{"formula": "LaScSi", "sg": "I4/mmm", "xc": "r2SCAN", "vibrational entropy at 50 K [J/(mol K)]": 10.5, "vibrational entropy at 100 K [J/(mol K)]": 35.1, "vibrational entropy at 200 K [J/(mol K)]": 75.6, "vibrational entropy at 298 K [J/(mol K)]": 102.9, "vibrational entropy at 600 K [J/(mol K)]": 153.6, "vibrational entropy at 1000 K [J/(mol K)]": 191.7}
{"formula": "BaNbF7", "sg": "P21/m", "xc": "r2SCAN", "vibrational entropy at 50 K [J/(mol K)]": 28.8, "vibrational entropy at 100 K [J/(mol K)]": 80.1, "vibrational entropy at 200 K [J/(mol K)]": 168.3, "vibrational entropy at 298 K [J/(mol K)]": 237.6, "vibrational entropy at 600 K [J/(mol K)]": 378.9, "vibrational entropy at 1000 K [J/(mol K)]": 489.6}
{"formula": "K₂PdP₂", "sg": "Cmcm", "xc": "r2SCAN+rVV10", "vibrational entropy at 50 K [J/(mol K)]": 26.0, "vibrational entropy at 100 K [J/(mol K)]": 70.5, "vibrational entropy at 200 K [J/(mol K)]": 137.5, "vibrational entropy at 298 K [J/(mol K)]": 182.0, "vibrational entropy at 600 K [J/(mol K)]": 266.0, "vibrational entropy at 1000 K [J/(mol K)]": 329.0}
{"formula": "SnP2Se6", "sg": "R3", "xc": "r2SCAN+rVV10", "vibrational entropy at 50 K [J/(mol K)]": 51.3, "vibrational entropy at 100 K [J/(mol K)]": 128.7, "vibrational entropy at 200 K [J/(mol K)]": 243.0, "vibrational entropy at 298 K [J/(mol K)]": 322.2, "vibrational entropy at 600 K [J/(mol K)]": 470.7, "vibrational entropy at 1000 K [J/(mol K)]": 584.1}
{"formula": "C3BiH9", "sg": "P-1", "xc": "r2SCAN+rVV10", "vibrational entropy at 50 K [J/(mol K)]": 40, "vibrational entropy at 100 K [J/(mol K)]": 84, "vibrational entropy at 200 K [J/(mol K)]": 150, "vibrational entropy at 298 K [J/(mol K)]": 199, "vibrational entropy at 600 K [J/(mol K)]": 316, "vibrational entropy at 1000 K [J/(mol K)]": 428}
{"formula": "CdZnTeSe", "sg": "I2₁2₁2₁", "xc": "r2SCAN+rVV10", "vibrational entropy at 50 K [J/(mol K)]": 30.4, "vibrational entropy at 100 K [J/(mol K)]": 71.6, "vibrational entropy at 200 K [J/(mol K)]": 130.0, "vibrational entropy at 298 K [J/(mol K)]": 168.0, "vibrational entropy at 600 K [J/(mol K)]": 236.0, "vibrational entropy at 1000 K [J/(mol K)]": 286.8}
{"formula": "CaV₂O(PO₄)₂", "sg": "Pnma", "xc": "r2SCAN+U", "vibrational entropy at 50 K [J/(mol K)]": 13, "vibrational entropy at 100 K [J/(mol K)]": 52, "vibrational entropy at 200 K [J/(mol K)]": 143, "vibrational entropy at 298 K [J/(mol K)]": 225, "vibrational entropy at 600 K [J/(mol K)]": 416, "vibrational entropy at 1000 K [J/(mol K)]": 578}
{"formula": "RbAuO", "sg": "I4/mmm", "xc": "r2SCAN", "vibrational entropy at 50 K [J/(mol K)]": 23.1, "vibrational entropy at 100 K [J/(mol K)]": 51.9, "vibrational entropy at 200 K [J/(mol K)]": 89.4, "vibrational entropy at 298 K [J/(mol K)]": 114.9, "vibrational entropy at 600 K [J/(mol K)]": 163.8, "vibrational entropy at 1000 K [J/(mol K)]": 201.3}
{"formula": "monoclinic Cs₂CdI₄", "sg": "P2₁/m", "xc": "r2SCAN+rVV10", "vibrational entropy at 50 K [J/(mol K)]": 135.1, "vibrational entropy at 100 K [J/(mol K)]": 237.3, "vibrational entropy at 200 K [J/(mol K)]": 352.1, "vibrational entropy at 298 K [J/(mol K)]": 420.7, "vibrational entropy at 600 K [J/(mol K)]": 542.5, "vibrational entropy at 1000 K [J/(mol K)]": 631.4}
{"formula": "TiOF₂", "sg": "C222₁", "xc": "r2SCAN+rVV10", "vibrational entropy at 50 K [J/(mol K)]": 4.4, "vibrational entropy at 100 K [J/(mol K)]": 17.6, "vibrational entropy at 200 K [J/(mol K)]": 50.0, "vibrational entropy at 298 K [J/(mol K)]": 78.0, "vibrational entropy at 600 K [J/(mol K)]": 138.4, "vibrational entropy at 1000 K [J/(mol K)]": 186.8}
{"formula": "Be₂(BO₃)F", "sg": "R3̄c", "xc": "r2SCAN", "vibrational entropy at 50 K [J/(mol K)]": 4.9, "vibrational entropy at 100 K [J/(mol K)]": 17.5, "vibrational entropy at 200 K [J/(mol K)]": 47.6, "vibrational entropy at 298 K [J/(mol K)]": 78.4, "vibrational entropy at 600 K [J/(mol K)]": 161.0, "vibrational entropy at 1000 K [J/(mol K)]": 238.7}
{"formula": "CaCr₂Se₄", "sg": "P2/m", "xc": "r2SCAN", "vibrational entropy at 50 K [J/(mol K)]": 19.6, "vibrational entropy at 100 K [J/(mol K)]": 72.1, "vibrational entropy at 200 K [J/(mol K)]": 164.5, "vibrational entropy at 298 K [J/(mol K)]": 228.2, "vibrational entropy at 600 K [J/(mol K)]": 345.8, "vibrational entropy at 1000 K [J/(mol K)]": 434.0}
{"formula": "Ba₂TmCu₃O₆", "sg": "P4/mmm", "xc": "r2SCAN", "vibrational entropy at 50 K [J/(mol K)]": 31, "vibrational entropy at 100 K [J/(mol K)]": 101, "vibrational entropy at 200 K [J/(mol K)]": 227, "vibrational entropy at 298 K [J/(mol K)]": 322, "vibrational entropy at 600 K [J/(mol K)]": 512, "vibrational entropy at 1000 K [J/(mol K)]": 661}
{"formula": "MnIn₂SnO₆", "sg": "R3", "xc": "r2SCAN+U", "vibrational entropy at 50 K [J/(mol K)]": 12, "vibrational entropy at 100 K [J/(mol K)]": 48, "vibrational entropy at 200 K [J/(mol K)]": 131, "vibrational entropy at 298 K [J/(mol K)]": 202, "vibrational entropy at 600 K [J/(mol K)]": 355, "vibrational entropy at 1000 K [J/(mol K)]": 477}
{"formula": "PbMn(SO4)2", "sg": "P43212", "xc": "r2SCAN+U", "vibrational entropy at 50 K [J/(mol K)]": 34, "vibrational entropy at 100 K [J/(mol K)]": 91, "vibrational entropy at 200 K [J/(mol K)]": 186, "vibrational entropy at 298 K [J/(mol K)]": 259, "vibrational entropy at 600 K [J/(mol K)]": 421, "vibrational entropy at 1000 K [J/(mol K)]": 560}
{"formula": "Ca₃Sn₂S₇", "sg": "P6₃", "xc": "r2SCAN+rVV10", "vibrational entropy at 50 K [J/(mol K)]": 38, "vibrational entropy at 100 K [J/(mol K)]": 118, "vibrational entropy at 200 K [J/(mol K)]": 263, "vibrational entropy at 298 K [J/(mol K)]": 367, "vibrational entropy at 600 K [J/(mol K)]": 566, "vibrational entropy at 1000 K [J/(mol K)]": 718}
{"formula": "Ca₃AsCl₃", "sg": "Pm3̄m", "xc": "r2SCAN+rVV10", "vibrational entropy at 50 K [J/(mol K)]": 25.9, "vibrational entropy at 100 K [J/(mol K)]": 84.7, "vibrational entropy at 200 K [J/(mol K)]": 181.3, "vibrational entropy at 298 K [J/(mol K)]": 245.0, "vibrational entropy at 600 K [J/(mol K)]": 364.0, "vibrational entropy at 1000 K [J/(mol K)]": 452.2}
{"formula": "LaNi2B2C", "sg": "I4/mmm", "xc": "r2SCAN", "vibrational entropy at 50 K [J/(mol K)]": 7.8, "vibrational entropy at 100 K [J/(mol K)]": 33.6, "vibrational entropy at 200 K [J/(mol K)]": 85.8, "vibrational entropy at 298 K [J/(mol K)]": 128.4, "vibrational entropy at 600 K [J/(mol K)]": 217.8, "vibrational entropy at 1000 K [J/(mol K)]": 289.8}
{"formula": "Ba₂GaSbS₅", "sg": "Pnma", "xc": "r2SCAN+rVV10", "vibrational entropy at 50 K [J/(mol K)]": 43.2, "vibrational entropy at 100 K [J/(mol K)]": 118.8, "vibrational entropy at 200 K [J/(mol K)]": 235.8, "vibrational entropy at 298 K [J/(mol K)]": 315.9, "vibrational entropy at 600 K [J/(mol K)]": 467.1, "vibrational entropy at 1000 K [J/(mol K)]": 580.5}
{"formula": "tetragonal MnCuAs", "sg": "P4/nmm", "xc": "r2SCAN", "vibrational entropy at 50 K [J/(mol K)]": 12.3, "vibrational entropy at 100 K [J/(mol K)]": 40.2, "vibrational entropy at 200 K [J/(mol K)]": 82.8, "vibrational entropy at 298 K [J/(mol K)]": 111.0, "vibrational entropy at 600 K [J/(mol K)]": 162.0, "vibrational entropy at 1000 K [J/(mol K)]": 200.1}
{"formula": "CsSnS₃", "sg": "P1̄", "xc": "r2SCAN+rVV10", "vibrational entropy at 50 K [J/(mol K)]": 34.5, "vibrational entropy at 100 K [J/(mol K)]": 78.0, "vibrational entropy at 200 K [J/(mol K)]": 142.0, "vibrational entropy at 298 K [J/(mol K)]": 186.0, "vibrational entropy at 600 K [J/(mol K)]": 269.5, "vibrational entropy at 1000 K [J/(mol K)]": 332.5}
{"formula": "Pd3S", "sg": "Cmcm", "xc": "r2SCAN", "vibrational entropy at 50 K [J/(mol K)]": 18.4, "vibrational entropy at 100 K [J/(mol K)]": 52.4, "vibrational entropy at 200 K [J/(mol K)]": 105.6, "vibrational entropy at 298 K [J/(mol K)]": 141.6, "vibrational entropy at 600 K [J/(mol K)]": 208.8, "vibrational entropy at 1000 K [J/(mol K)]": 259.2}
{"formula": "La₃ScO₆", "sg": "R3̄", "xc": "r2SCAN", "vibrational entropy at 50 K [J/(mol K)]": 16, "vibrational entropy at 100 K [J/(mol K)]": 60, "vibrational entropy at 200 K [J/(mol K)]": 156, "vibrational entropy at 298 K [J/(mol K)]": 234, "vibrational entropy at 600 K [J/(mol K)]": 393, "vibrational entropy at 1000 K [J/(mol K)]": 517}
{"formula": "vlodavetsite (Ca₂Al(SO₄)₂ClF₂·4H₂O)", "xc": "r2SCAN", "vibrational entropy at 50 K [J/(mol K)]": 36, "vibrational entropy at 100 K [J/(mol K)]": 126, "vibrational entropy at 200 K [J/(mol K)]": 297, "vibrational entropy at 298 K [J/(mol K)]": 442, "vibrational entropy at 600 K [J/(mol K)]": 773, "vibrational entropy at 1000 K [J/(mol K)]": 1067}
{"formula": "Ge₂P₂S₆", "sg": "P2₁/c", "xc": "r2SCAN", "vibrational entropy at 50 K [J/(mol K)]": 38, "vibrational entropy at 100 K [J/(mol K)]": 104, "vibrational entropy at 200 K [J/(mol K)]": 213, "vibrational entropy at 298 K [J/(mol K)]": 294, "vibrational entropy at 600 K [J/(mol K)]": 455, "vibrational entropy at 1000 K [J/(mol K)]": 579}
{"formula": "Rb2CaP2O6", "sg": "R-3m", "xc": "r2SCAN", "vibrational entropy at 50 K [J/(mol K)]": 29, "vibrational entropy at 100 K [J/(mol K)]": 85, "vibrational entropy at 200 K [J/(mol K)]": 183, "vibrational entropy at 298 K [J/(mol K)]": 257, "vibrational entropy at 600 K [J/(mol K)]": 415, "vibrational entropy at 1000 K [J/(mol K)]": 544}
{"formula": "SmPd₂Al₃", "sg": "P6/mmm", "xc": "r2SCAN", "vibrational entropy at 50 K [J/(mol K)]": 18.6, "vibrational entropy at 100 K [J/(mol K)]": 63.6, "vibrational entropy at 200 K [J/(mol K)]": 139.8, "vibrational entropy at 298 K [J/(mol K)]": 193.2, "vibrational entropy at 600 K [J/(mol K)]": 293.4, "vibrational entropy at 1000 K [J/(mol K)]": 368.4}
{"formula": "Ba₂CrN₃", "sg": "P1̄", "xc": "r2SCAN", "vibrational entropy at 50 K [J/(mol K)]": 18.6, "vibrational entropy at 100 K [J/(mol K)]": 53.4, "vibrational entropy at 200 K [J/(mol K)]": 111.0, "vibrational entropy at 298 K [J/(mol K)]": 154.8, "vibrational entropy at 600 K [J/(mol K)]": 246.0, "vibrational entropy at 1000 K [J/(mol K)]": 319.2}
{"formula": "BiCdS₂Br", "sg": "C2/m", "xc": "r2SCAN", "vibrational entropy at 50 K [J/(mol K)]": 38.5, "vibrational entropy at 100 K [J/(mol K)]": 87.5, "vibrational entropy at 200 K [J/(mol K)]": 157.5, "vibrational entropy at 298 K [J/(mol K)]": 204.0, "vibrational entropy at 600 K [J/(mol K)]": 288.5, "vibrational entropy at 1000 K [J/(mol K)]": 352.0}
{"formula": "ZrO₂", "sg": "Pnma", "xc": "r2SCAN", "vibrational entropy at 50 K [J/(mol K)]": 2.1, "vibrational entropy at 100 K [J/(mol K)]": 9.9, "vibrational entropy at 200 K [J/(mol K)]": 30.9, "vibrational entropy at 298 K [J/(mol K)]": 50.7, "vibrational entropy at 600 K [J/(mol K)]": 95.1, "vibrational entropy at 1000 K [J/(mol K)]": 131.4, "experiment": "ZrO2 (P21/c): standard entropy = 50.4 J/(mol K) (298.15 K, evaluated compilation)"}
{"formula": "Sr₆TiRu₂O₁₂", "sg": "C2/m", "xc": "r2SCAN", "vibrational entropy at 50 K [J/(mol K)]": 32, "vibrational entropy at 100 K [J/(mol K)]": 128, "vibrational entropy at 200 K [J/(mol K)]": 328, "vibrational entropy at 298 K [J/(mol K)]": 487, "vibrational entropy at 600 K [J/(mol K)]": 815, "vibrational entropy at 1000 K [J/(mol K)]": 1073}
{"formula": "orthorhombic BaSiO₃", "xc": "r2SCAN", "vibrational entropy at 50 K [J/(mol K)]": 13.5, "vibrational entropy at 100 K [J/(mol K)]": 38.0, "vibrational entropy at 200 K [J/(mol K)]": 78.5, "vibrational entropy at 298 K [J/(mol K)]": 110.5, "vibrational entropy at 600 K [J/(mol K)]": 181.0, "vibrational entropy at 1000 K [J/(mol K)]": 240.0, "experiment": "standard entropy = 26.2 cal/(mol K) (298 K)"}